Q: What does r2SCAN+U give for Cs2Co2O5 (space group R3m)?
A: The maximum atomic magnetic moment μ_max is 2.78 Bohr magnetons, the magnetic polarization J is 0.00 T and the energy of the lowest non-ferromagnetic order relative to the ferromagnetic state is -504 meV per magnetic atom.

Experiment gives BeF2 (P6222) a volume of 12.43 Å³/atom (diffraction).
Task: estimate the r2SCAN+rVV10 result for beryllium difluoride (BeF2) (space group Cc, No. 9).
Answer: cell volume per atom 15.8 Å3/atom

Task: estimate the r2SCAN+U, with Ce³⁺ and U = 5 eV result for elpasolite Cs2NaCeCl6 (U: 5, valence: 3).
Answer: position of the highest occupied 4f level (r2SCAN+U) -0.1 eV and lowest-lying empty 4f level position calculated with r2SCAN + Hubbard U 5.9 eV

Q: What does r2SCAN+rVV10 give for Pb2InSe2Cl (space group P63mc)?
A: The cell volume per atom is 29.9 Å3/atom.

Task: estimate the r2SCAN+rVV10 result for Si3(BO3)4 (space group I-43d, No. 220).
Answer: total (electronic + ionic) dielectric constant 3.6

Task: estimate the DFT (PBEsol) result for HfZrTiN3 (space group I4mm, No. 107).
Answer: a-axis lattice constant 3.141 angstrom, lattice constant c 13.32 angstrom, crystal density 9.089 g cm⁻³ and average distance from each atom to its closest neighbor 2.167 angstrom

Q: What does DFT (r2SCAN) give for Hf6Zr2C (space group Fm-3m, No. 225)?
A: The cell volume per atom is 20.6 Å3/atom.

Task: estimate the DFT (r2SCAN) result for SrIn2P2 (space group R-3m, No. 166).
Answer: crystal density 4.76 g cm⁻³, formation energy with respect to competing phases -70 meV per atom and E_coh per atom 3.46 eV atom⁻¹